Simulation summary

With DFT-PBEsol, we obtain for antifluorite Na2Se a volume of 26.0 Å³/atom. Experimentally, it has a volume of 26.31 Å³/atom (diffraction).
With DFT (LDA), we obtain for ScNi2Ga [Fm-3m] a volume of 12.8 Å³/atom. Measurements on it find a volume of 13.67 Å³/atom (diffraction).
With DFT-PBEsol, we obtain for epsilon-ZrH2 a volume of 8.9 Å³/atom. Experimentally, it has a volume of 9.13 Å³/atom (diffraction).
Calculations on CrC2O4 [C2/m] with r2SCAN+U yield a volume of 12.7 Å³/atom.